Simulation summary

| compound | space group | case | functional | remark | theoretical band gap Eg [eV] | observed |
|---|---|---|---|---|---|---|
| Ga7AlO12 | P-1, no. 2 | - | DD-r2SCANH with spin-orbit coupling | - | 5.78 | - |
| BaAgGa3 | I4mm, no. 107 | - | DFT-PBEsol | - | 0.00 | - |
| Be3Zn3S4Te2 | P3m1 | +1.5% biaxial strain in the (0001) plane | r2SCANh | - | 2.41 | - |
| Sr3CaAg6In2 | Pm, no. 6 | - | DFT-PBEsol | - | 0.00 | - |
| Cd4SrO5 | I4/m | - | evGW0@r2SCAN | - | 1.24 | - |
| Fe2PdBr6Cl2 | P-3, no. 147 | - | DFT-HSE06 | - | 2.06 | - |
| Fe3AlInSi3 | P-1 | - | PBE0 | doubtful | 1.50 | - |
| ScHI2 | R3m, no. 160 | sheared by +4.5% between the [1-100] and [0001] axes | HSE03 | - | 2.71 | - |
| PbZrO4 | I4_1/a, no. 88 | - | DFT-HSE06 | - | 3.00 | - |
| Mg2AgGa3 | Pmm2, no. 25 | - | DFT-r2SCAN | - | 0.00 | - |
| YbTe3O8 | P-1, no. 2 | - | DFT-HSE06 | - | 0.00 | - |
| CsKBe2Cl6 | C2/c, no. 15 | - | DFT-HSE06 | - | 6.73 | - |
| karrooite (MgTi2O5) | - | - | DFT-HSE06 | - | 4.43 | band gap 3.4 eV (pseudobrookite) |
| HfTaSeTe3 | Pm, no. 6 | (001)-plane biaxial strain: -2% | DFT-HSE06 | - | 0.00 | - |
| HgGeF6 | R-3 | - | DFT-HSE06 | - | 4.88 | - |
| Al2WO6 | P4_2/mnm, no. 136 | - | DFT-HSE06 | - | 3.05 | - |
| Ba8HfTi7O24 | I4mm | - | DFT-HSE06 | - | 3.34 | - |
| YIrGe | Pnma, no. 62 | (010) slab, 8.5 Å thick film | DFT-HSE06 | - | 0.00 | - |
| Hf2ZnAl | P4/mmm | - | DFT-r2SCAN | - | 0.00 | - |
| RbIn2ClBr2 | I4/mmm, no. 139 | - | DFT-r2SCAN | - | 2.05 | - |
| Ag5GaCl8 | I-4, no. 82 | - | DFT-HSE06 | - | 3.03 | - |
| Hf2(PO4)2(SeO4) | Cc, no. 9 | - | DFT-HSE06 | - | 5.56 | - |
| ZrIr2Co | P4/mmm, no. 123 | (100)-plane biaxial strain: -2.4% | HISS+SOC | - | 0.00 | - |
| LiCr2(PO4)3 | Cc, no. 9 | - | DFT-HSE06 | - | 1.88 | - |
| SrMnSn | P4/nmm, no. 129 | cell parameters taken from BaMnSn | DFT-r2SCAN | - | 0.19 | - |
| SrCdF4 | Cmcm, no. 63 | cell parameters taken from SrCaF4 | DFT-HSE06 | - | 5.59 | - |
| ScZrS | P4/nmm | - | DFT-PBEsol | - | 0.00 | - |
| HfTiV2Ge2 | I4mm, no. 107 | - | DFT-r2SCAN | - | 0.00 | - |
| Cd2Mg2STe3 | Amm2, no. 38 | - | DFT-r2SCAN | - | 1.54 | - |
| beta-CdP2 | P43212 | - | DFT-HSE06 | - | 2.13 | band gap 2.06 eV (single crystal, 300 K) |
| MoO3 | P63 | - | DFT-HSE06 | - | 3.69 | MoO3 (orthorhombic layered, Pnma): band gap 3.0 eV |
| Co3Pt2Ni4 | - | thin film exposing the (100) face, slab thickness of about 11 Å, indexed in the ordered cell, Ni atoms nearest the surface replaced with Cu | DFT-HSE06 | - | 0.00 | - |